Ta2TiNb12 in I4/m, -0.75% uniaxial strain along [001]; GGA-PBEsol; volume 17 Å³/atom
lanthanum cobalt nickel phosphide (LaCoNiP₂) in I4̄m2, +1% equibiaxial strain in (001); r²SCAN; volume 16 Å³/atom
B20 RhSn; HSE03; volume 17 Å³/atom; vs measured: volume 16.92 Å³/atom (diffraction)
LuPO4 in P6222; r²SCAN; volume 14 Å³/atom; vs measured: LuPO4 (I41/amd): volume 11.40 Å³/atom (diffraction)
B₂Al₂NP₃ in P3m1, uniaxially strained by -1% along [112̄0]; r²SCAN; volume 13 Å³/atom
cadmium iron iodide (Cd₂FeI₆) in C2/m; r²SCAN+U+rVV10; volume 35 Å³/atom
sodium promethium terbium sulfide (Na₄PmTb₃S₈) in R3̄m; r²SCAN; volume 23 Å³/atom
strontium bismuth telluride (SrBi₂Te₄) in R3̄m; vdW-DF3-opt2; volume 35 Å³/atom
AgSn2SbSe4 in P2/m; r²SCAN+rVV10; volume 25 Å³/atom
tantalum tin selenide (Ta₂SnSe₄) in Imm2; GGA-PBEsol; volume 23 Å³/atom
Sc3As2Se in P-3m1; MS1; volume 21 Å³/atom
rubidium iron protactinium oxide (RbFePaO₅) in C2/c; r²SCAN+U; volume 17 Å³/atom
Sr₂N₂Cl in C2/c; PET-OMAD-S (machine-learned potential); volume 19 Å³/atom
URhGa₅ intermetallic in P4/mmm; SevenNet-l3i5 (machine-learned potential); volume 18 Å³/atom
RbGeClF₂ in P2₁/m; r²SCAN+rVV10; volume 23 Å³/atom
potassium copper sulfide (KCu₄S₃) in P4/mmm; optB88-vdW; volume 18 Å³/atom
rubidium potassium copper phosphide (RbK₂Cu₃P₂) in R3̄m, uniaxially strained by +0.75% along [112̄0]; HSE; volume 25 Å³/atom
Ba2InGa3 in Cm; PET-OMat-S (machine-learned potential); volume 29 Å³/atom
lithium uranium sulfide (Li₅US₅) in C2/m; r²SCAN; volume 20 Å³/atom
cadmium technetium oxide (Cd₆TcO₈) in Fm3̄m; r²SCAN; volume 14 Å³/atom
C₂₂H₈F₈I₄ in P1̄; r²SCAN+rVV10; volume 14 Å³/atom; vs measured: volume 14.97 Å³/atom (296 K, diffraction)
magnesium zinc phosphide (Mg₂ZnP₂) in P3m1; LAK; volume 18 Å³/atom
Zr₂GePTe₂ in P4̄m2; r²SCAN+D3(BJ) (remark: doubtful: two programs disagree under rev-vdW-DF2); volume 23 Å³/atom
huntite-type ErAl₃(BO₃)₄; r²SCAN; volume 9 Å³/atom; vs measured: volume 8.99 Å³/atom (296 K, diffraction)